Computed values

CaCd2P2 (space group No. 12); PBEsol; mean coefficient of linear thermal expansion at T = 300 K 13.93 ppm/K; average Grüneisen parameter at 300 K 1.471; constant-pressure heat capacity at 300 K 119.00 J/(mol K); S(298.15 K) 173.45 J/(mol K)
NiAs-type LaI; PBEsol, quasi-harmonic to first order, at constant pressure; heat capacity at constant pressure at 300 K by PBEsol 51.0 J/(mol K)
rock-salt RbI (space group Fm-3m); PBEsol; mean coefficient of linear thermal expansion at T = 300 K 41.64 ppm/K; average Grüneisen parameter at 300 K 1.625; constant-pressure heat capacity at 300 K 52.56 J/(mol K); S(298.15 K) 118.26 J/(mol K) [experiment: linear thermal expansion coefficient = 42 10⁻⁶/K (NaCl type), Grüneisen parameter = 1.73 (298.15 K, thermodynamic), heat capacity = 12.5 cal/(mol K) (298 K), standard entropy = 118 J/(mol K) (298.15 K, evaluated compilation)]
rock-salt TiC; PET-OMAD-S (machine-learned potential); mean coefficient of linear thermal expansion at T = 300 K 4.109 ppm/K; average Grüneisen parameter at 300 K 1.167; constant-pressure heat capacity at 300 K 34.98 J/(mol K); S(298.15 K) 26.26 J/(mol K) [experiment: linear thermal expansion coefficient = 7.4 10⁻⁶/K (mean value), heat capacity = 8.08 cal/(mol K) (298.15 K, low-temperature calorimetry), standard entropy = 24.2 J/(mol K) (298.15 K)]
beta-tin Si (space group I41/amd); PET-OMAD-S (machine-learned potential); mean coefficient of linear thermal expansion at T = 300 K 11.35 ppm/K; average Grüneisen parameter at 300 K 1.540; constant-pressure heat capacity at 300 K 22.57 J/(mol K); S(298.15 K) 25.68 J/(mol K) [experiment: Si (Fd-3m): linear thermal expansion coefficient = 2.616 10⁻⁶/K (300 K, handbook value), Grüneisen parameter = 0.44 (single crystal, 300 K), standard entropy = 18.8 J/(mol K) (298.15 K, evaluated compilation); Si (cubic, Fd-3m): heat capacity = 19.7 J/(mol K) (300 K)]
Li2ZrN2 (space group No. 164); PBEsol, harmonic; ratio of upper to lower edge frequency of the lowest phonon band gap (PBEsol, 1 if no gap) 1; E_ZPE from PBEsol phonons 77.1 meV per atom; phonon entropy at 298 K calculated with the PBEsol functional 70.5 J/(mol K); harmonic Cv(298 K) from PBEsol 89.0 J/(mol K)
ordered Cs0.5Li0.5AuS (space group No. 67); PBEsol, harmonic; ratio of upper to lower edge frequency of the lowest phonon band gap (PBEsol, 1 if no gap) 1; E_ZPE from PBEsol phonons 29.1 meV per atom; phonon entropy at 298 K calculated with the PBEsol functional 125.4 J/(mol K); harmonic Cv(298 K) from PBEsol 69.9 J/(mol K)
Ga2AlN3 (space group No. 119); PET-OMAD-S (machine-learned potential); lowest zone-center optical phonon frequency (negative if imaginary) 166.3 cm-1; mean coefficient of linear thermal expansion at T = 300 K 3.853 ppm/K; average Grüneisen parameter at 300 K 0.836; constant-pressure heat capacity at 300 K 102.84 J/(mol K); S(298.15 K) 88.32 J/(mol K)